Computed values

| Crystal | Symmetry | System | Functional | Result | experiment |
|---|---|---|---|---|---|
| SbTe2 | P-3m1 | (01-12) surface | rev-vdW-DF2 | work function 4.77 eV | - |
| Mn₃P | I-4, no. 82 | - | DFT-r2SCAN | volume 13.1 Å³/atom | volume = 12.13 Å³/atom (diffraction) |